Crystal & Symmetry & Case & Theory & Volume [Å³ per atom] & expt. \\
\hline
Cu2ZnSiSeS3 & Cm & - & HSE06 & 19.0 & - \\
osmium tetroxide (OsO₄) & I4̄2m & under 4 GPa pressure & PET-OMat-S+D3(BJ) (machine-learned potential) & 13.7 & OsO4 (C2) at ambient pressure: volume 16.43 Å³/atom (diffraction) \\
BaCuIn₅ & P4/mmm & - & AM05 & 25.6 & - \\
SrZrBr₆ & C2/m & - & r²SCAN+rVV10 & 33.8 & - \\
SnSiGe₂ & R3m & biaxially strained by +3% in the (0001) plane & AM05 & 26.5 & - \\
InRhPuO₆ & P3̄1c & - & r2SCAN & 12.4 & - \\
Os₂SiGe & P2₁ & - & SevenNet-0 (machine-learned potential) & 14.3 & - \\
Ba2NpHfO6 & C2/m & - & r2SCAN & 15.8 & - \\
NaAlS₂ & P4̄m2 & - & LDA & 22.0 & - \\
CoPS4 & C2/m & - & rVV10 & 17.6 & - \\
Hf₂Pt₂ZnHg & C2/m & - & PBEsol & 17.6 & - \\
Nb3CuN & Pm-3m & - & r²SCAN+D3(BJ)-ATM+SOC & 14.7 & - \\
Hg3PbS4 & P-43m & - & LDA & 27.0 & - \\
rhombohedral lanthanum gallate & R3̄c & biaxially strained by +2.4% in the (0001) plane & PET-OMat-S (machine-learned potential) & 12.6 & unstrained LaGaO3 (R-3c): volume 11.91 Å³/atom (diffraction) \\
Sc₂Mn₂CSi₂ & C2/m & FM state & r2SCAN & 14.1 & - \\
W₃Mn₂Al & P3̄m1 & - & r2SCAN & 14.7 & - \\